## wurtzite InP in P63mc, -0.8% biaxial strain in the (11-20) plane
DFT (PBEsol) results
theoretical Eg (direct): 0.665 eV
observed: InP (P63mc): band gap 1.42 eV (nanostructure, 300 K, photoluminescence)

## Sb3Te2Se2 in C2/m, (010) surface, 10.7 Å film
HISS results
theoretical VBM–CBM gap: 0.00 eV

## Rh₃Si₄ in Pnma
r2SCAN meta-GGA results
magnetic moment per atom: 0.00 Bohr magnetons per atom

## Ce2Co15Al2 in R-3m
r2SCAN meta-GGA results
N_5d(EF) of Ce in states/(eV·Ce atom): 0.39
N_4f(EF) of Ce in states/(eV·Ce atom): 1.38
N_3d(EF) of Co in states/(eV·Co atom): 0.57
N_3p(EF) of Al in states/(eV·Al atom): 0.26

## In2SbAs in I-42d
r2SCAN+rVV10 results
formation energy per atom: -0.27 eV per atom

## Mo₃WNb₃ in Fmm2, -2.25% [010] uniaxial strain, lateral dimensions fixed
r2SCAN meta-GGA results
average DOS within approximately ±0.2 eV of the Fermi level: 0.559 states/eV per atom
E(ε) − E(0): 10.30 meV/atom
σ (uniaxial, tension positive): -8.721 GPa

## Ti4GaC2P in P-6m2
r2SCAN meta-GGA results
shear modulus G: 117 GPa
Young's modulus of elasticity: 284 GPa
lateral contraction ratio ν: 0.21
ρ: 5.00 g/cm^3
B: 165 GPa
Ranganathan–Ostoja-Starzewski anisotropy index: 0.06

## Pd2TeO6 in P42/mnm
r2SCAN meta-GGA results
Pd 4d PDOS per atom integrated over occupied states: 8.1
band center ε_4d − EF of occupied Pd states: -4.00 eV
Te 5s PDOS per atom integrated over occupied states: 1.0
band center ε_5s − EF of occupied Te states: -10.93 eV
Te 5p PDOS per atom integrated over occupied states: 1.4
band center ε_5p − EF of occupied Te states: -7.24 eV